Calculated properties

BeHgTe2 (I-42d), 300 K
functional: r2SCAN+rVV10
lattice thermal conductivity along the a axis: 1.7 W/m-K
phonon thermal conductivity along b: 1.7 W/m-K
phonon thermal conductivity parallel to c: 1.6 W/m-K

Zr2Ti3Si4 (P21/c)
functional: MS-PBEl
N(E) within ~0.4 eV of EF: 0.597 states/eV per atom

Bi2SbS4Br (C2/m)
functional: r2SCAN shifted to the HSE06 gap + SOC
calculated blueshift of the absorption onset from the bandgap: 0.51 eV
energy at which direct absorption first reaches 10 per micrometre: 1.30 eV
direct optical absorption coefficient α at λ = 589 nm: 30 per μm
photovoltaic efficiency limit of a 0.5 μm film from direct optical transitions: 2.8 %

In3Y2LaTe6 (C2/m)
functional: r2SCAN+rVV10
shear elastic modulus: 20.3 GPa
Young modulus: 50.5 GPa
Poisson's ratio: 0.24
theoretical density: 5.75 g cm⁻³
bulk modulus of elasticity: 32.6 GPa
universal elastic anisotropy index: 1.6

Ta-Si-Al-O glass (cation ratio Ta:Si:Al = 71:24:5)
functional: r2SCAN+rVV10
remark: a learned potential made the glass
electronic dielectric constant εel: 3.47
static dielectric constant: 12.4

lanthanum oxysulphate (C2/c), electrons
functional: r2SCAN + SOC
S (600 K, doping 1e+18 cm⁻³): -717 μV/K
S (600 K, doping 1e+19 cm⁻³): -520 μV/K
S (600 K, doping 1e+20 cm⁻³): -326 μV/K
S (600 K, doping 1e+21 cm⁻³): -159 μV/K

Al2AsP (Pna21)
functional: r2SCAN+rVV10
incompressibility: 84 GPa

SrCaCoN2 (C2/m)
functional: r2SCAN
theoretical density: 4.17 g cm⁻³
formation energy with respect to competing phases: 42 meV per atom
cohesive energy per atom: 4.35 eV/atom

TaHfCo4Si4 (Cmmm)
functional: LDA
V/N: 12.4 Å³/atom

Mo(100) on an AlInN2(010) [wurtzite (10-10)] substrate
functional: r2SCAN+rVV10
shortest nearest-neighbour distance across the interface: 2.03 Å
interface dipole Δ: -0.228 eV

SrSb4O6Br2 (I4/mmm), -0.75% equibiaxial strain in (001)
functional: vdW-DF3-opt1
V/N: 17.6 Å³/atom

potassium hexachlorotellurate(IV) (P21/c)
functional: r2SCAN+rVV10
vibrational contribution to the free energy at 50 K: 23 meV per atom
vibrational contribution to the free energy at 100 K: 17 meV per atom
vibrational contribution to the free energy at 298 K: -47 meV per atom
vibrational contribution to the free energy at 600 K: -206 meV per atom
vibrational contribution to the free energy at 1000 K: -476 meV per atom

ScIrB2 (Pnma), no spin
functional: r2SCAN
theoretical density: 9.52 g cm⁻³
cohesive energy per atom: 6.59 eV/atom
DOS at the Fermi level: 0.126 per eV per atom

La2PdPt (P21/m)
functional: r2SCAN
V/N: 25.4 Å³/atom

Pd15HfY4 (P4/mmm)
functional: r2SCAN
first-neighbor distance r(Hf–Pd): 2.79 Å
dNN(Pd–Pd): 2.79 Å
first-neighbor distance r(Y–Pd): 2.88 Å

CsAlMo2O8 (P-3m1)
functional: r2SCAN shifted to the HSE06 gap
energy at which direct absorption first reaches 1 per micrometre: 5.59 eV
calculated blueshift of the absorption onset from the bandgap: 0.17 eV
energy at which direct absorption first reaches 10 per micrometre: 5.70 eV
direct optical absorption coefficient α at λ = 589 nm: 0.00 per μm
photovoltaic efficiency limit of a 0.5 μm film from direct optical transitions: 0.0 %

Hf2Rh3 (I4/mmm)
functional: r2SCAN
a: 3.285 Å
lattice constant c: 15.31 Å
theoretical density: 13.38 g cm⁻³
avg. NN distance rNN: 2.688 Å
average distance between Rh and its 14 nearest neighbours: 2.970 Å

Ti6N2O (P-31m), (10-10)-oriented surface, d_slab = 4.5 Å
functional: HISS
work function: 3.26 eV

PdRb2Br5 (P4/mmm)
functional: HSE06
calculated bandgap energy: 0.27 eV

double perovskite RuLuBa2O6
functional: vdW-DF-cx
maximum local spin moment: 1.754 μB
experiment: ordered moment 2.06 μB (for Ru, by neutron diffraction)

AlCdCuS3 (Cm), 600 K
functional: r2SCAN
size of cubic forces relative to harmonic forces in per cent for classical thermal motion: 29
percentage contribution of four-phonon processes to the scattering of heat-carrying phonons: 29
percentage of κ_lat carried by phonon coherences: 7

4H-carborundum (P63mc), point defect Sr(C), position 2a, x/a = 0, y/b = 0, z/c = 0.19
functional: r2SCAN with HSE06 band edges
remark: further charges may be stable
unpaired-electron count n_unp at a net charge of +4: 0.00
unpaired-electron count n_unp at a net charge of +3: 1
unpaired-electron count n_unp at a net charge of +2: 0.00
unpaired-electron count n_unp at a net charge of +1: 1
unpaired-electron count n_unp at a net charge of -1: 1

HfPdAs (P-62m)
functional: r2SCAN
calculated bandgap energy: 0.00 eV

Cd3Cs7Br13 (I4/mcm)
functional: r2SCAN+rVV10 and r2SCAN
strongest infrared line wavenumber: 73 1/cm
IIR of the strongest band: 191 km/mol
total infrared absorption intensity: 1350 km/mol
highest polar LO phonon frequency: 215 1/cm